Calculated properties

When monoclinic GaRhLa₄ (space group C2/c) is calculated with r²SCAN, the number of electrons in occupied 4s states per Ga atom is 1.2, the occupied Ga 4s band centre relative to EF is -5.82 eV, the number of electrons in occupied 4p states per Ga atom is 2.1 and the occupied Ga 4p band centre relative to EF is -1.20 eV.
When Ca2VO3(AsO4) (space group Cm) is calculated with r²SCAN, the avg. Bader vol. (Ca) is 12.5 Å^3, the avg. Bader vol. (V) is 7.4 Å^3, the avg. Bader vol. (As) is 7.5 Å^3 and the avg. Bader vol. (O) is 17.2 Å^3.
We ran r2SCAN+U on monoclinic Rb₂MnH₃P₂O₈F₂ (space group P2₁) and found that its average Bader charge of Rb is 0.91 e, its average Bader charge of Mn is 1.99 e, its average Bader charge of H is 0.66 e, its average Bader charge of P is 3.87 e, its average Bader charge of O is -1.51 e and its average Bader charge of F is -0.74 e.
We ran r2SCAN with HSE06 band edges on a N_S center in orthorhombic LaPS (space group Pnma) (site 4c at 0.49 0.25 0.68, in the growth that favours it most) (remark: further charges may be stable) and found that its formation energy for EF in the middle of the band gap is 2.29 eV.
We ran r²SCAN on monoclinic ZnMg₅O₆ (space group C2/m) (at 600 K) and found that its κL along a is 9.0 W/m·K, its phonon thermal conductivity along b is 8.6 W/m·K and its c-axis lattice thermal conductivity is 8.9 W/m·K.
When monoclinic Au₄Zr₃Ge₄ (space group Pm) is calculated with r²SCAN, the volume is 19.3 Å^3/atom.
We ran r²SCAN on kotoite-type cadmium orthoborate and found that its average on-site IFC (Cd) is 141 N/m, its average on-site IFC (B) is 574 N/m and its average on-site IFC (O) is 292 N/m.
When HgBF4 (space group C2/m) is calculated with r2SCAN+SOC, the electronic band gap at the r2SCAN+SOC level is 3.35 eV.
When orthorhombic Cd₃TeS₂ (space group Fdd2) is calculated with r2SCAN+rVV10 and r2SCAN, the maximum longitudinal piezoelectric stress coefficient is 0.29 C/m2, the maximum d33 over all directions is 6.2 pC/N, the largest shear piezoelectric modulus d is 10.8 pC/N, the abs(dh) is 0.3 pC/N, the maximum longitudinal piezoelectric voltage coefficient g33* is 68.8 mV m/N and the square of the maximum thickness-mode electromechanical coupling factor is 1.1 %.
We ran r²SCAN on monoclinic Ag₅Mg₂ (space group C2/c) and found that its Ag 4d contribution to N(EF) in states per eV per Ag atom is 0.030.
We ran r2SCAN+rVV10 on tetragonal cobalt(II) selenide and found that its first-neighbor distance r(Co–Se) is 2.34 Å.
We ran r²SCAN on orthorhombic ZnIrNiSc (space group Pmmm) and found that its C11 is 224 GPa, its C12 is 149 GPa, its C13 is 139 GPa, its C22 is 242 GPa, its C23 is 117 GPa and its C33 is 234 GPa.
When Ba3V2Se8 (space group R-3m) is calculated with r2SCAN+rVV10, the modulus of rigidity is 15.2 GPa, the E-modulus is 40.4 GPa, the Poisson's ratio σ is 0.33, the theoretical density is 5.00 g cm⁻³, the B is 38.6 GPa and the universal anisotropy factor AU is 0.62.
When perovskite gadolinium manganite (at 600 K) is calculated with r2SCAN+U, the κL ∥ a (within one 100 nm grain) is 2.2 W/m·K, the lattice thermal conductivity along the b axis within a single 100 nm grain is 3.1 W/m·K and the c-axis lattice thermal conductivity of a single 100 nm grain is 2.4 W/m·K.
We ran HSE06 on monoclinic TiHfS₄ (space group P2/m) and found that its clamped-ion dielectric permittivity ε(∞) is 8.92, its real part of the refractive index is 2.99, its birefringence is 0.960, its reflectance in the transparent region below the gap is 0.248 and its optical polarizability is 21.6 Å³ per formula unit.
We ran r2SCAN+SOC on tetragonal C₈H₂₄O₄P₂S (space group P4₂/nmc) and found that its SOC-induced valence-band spin splitting is 0.00 meV, its valence-band spin-splitting coefficient α is 0.00 eV Å, its conduction-band spin splitting is 0.00 meV and its spin-splitting parameter α of the conduction band is 0.00 eV Å.
We ran HSE06 on monoclinic Zn₄Cd₂MgO₇ (space group Cm) (+1% biaxial strain in the (001) plane) and found that its calculated band gap Eg is 2.12 eV.
We ran r²SCAN on orthorhombic BaSiN₂ (space group Cmce) and found that its average Bader charge of Ba is 1.47 e, its average Bader charge of Si is 3.15 e and its average Bader charge of N is -2.31 e.
We ran LC-ωPBE on monoclinic CuLiK₄AsP (space group Cm) and found that its calculated lowest direct band-gap energy E_dir is 6.472 eV.
When orthorhombic Sn₅InMg₆ (space group Immm) is calculated with r²SCAN, the hyperbolic bandwidth is 0.24 eV and the mean imaginary part of the interband dielectric function from 800 to 2500 nm is 25.
We ran r2SCAN+SOC on n-type carriers in rhombohedral CuLuO₂ (space group R3̄m) and found that its thermoelectric power at 900 K and a carrier density of 1e+18 cm⁻³ is -657 uV/K, its thermoelectric power at 900 K and a carrier density of 1e+19 cm⁻³ is -460 uV/K, its thermoelectric power at 900 K and a carrier density of 1e+20 cm⁻³ is -277 uV/K and its thermoelectric power at 900 K and a carrier density of 1e+21 cm⁻³ is -144 uV/K.
We ran Boltzmann equation in r2SCAN on zinc-blende cadmium sulphide (space group F4̄3m) (temperature: 300, grain: 50) and found that its mean κ_lat at T = 300 K obtained by solving the phonon Boltzmann equation with r2SCAN force constants is 14.92 W/m·K, its lowest directional κL at 300 K (r2SCAN, phonon BTE) is 14.92 W/m·K, its κL,max/κL,min at 300 K (r2SCAN, BTE) is 1.00, its mean fractional phonon linewidth at T = 300 K from r²SCAN Boltzmann transport calculations is 0.80 %, its proportion of κL due to wave-like phonon tunnelling at 300 K (Boltzmann equation, r2SCAN) is 0.70 % and its direction-averaged κL (r2SCAN, 300 K, 50 nm grains) is 4.8 W/m·K. When CdS (P63mc) is measured, the thermal conductivity is 20 W/(m K) (283 K, handbook value).
When La2ZnFeO6 (space group R-3) (gap: G0W0, wavelength: 248, period: 100, width: 30, height: 150) is calculated with r2SCAN with the gap of VASP's G₀W₀@r2SCAN, with independent particles, the index of refraction of the film at 248 nm is 2.00 and the extinction coefficient κ of the film at a wavelength of 248 nm is 1.00.
We ran HSE06+SOC on holes in rock-salt RbH (space group Fm-3m) and found that its peak relaxation-time-normalized power factor at 300 K is 21 ×10¹⁰ W/(m K² s), its peak relaxation-time-normalized power factor at 600 K is 56 ×10¹⁰ W/(m K² s) and its peak relaxation-time-normalized power factor at 900 K is 83 ×10¹⁰ W/(m K² s).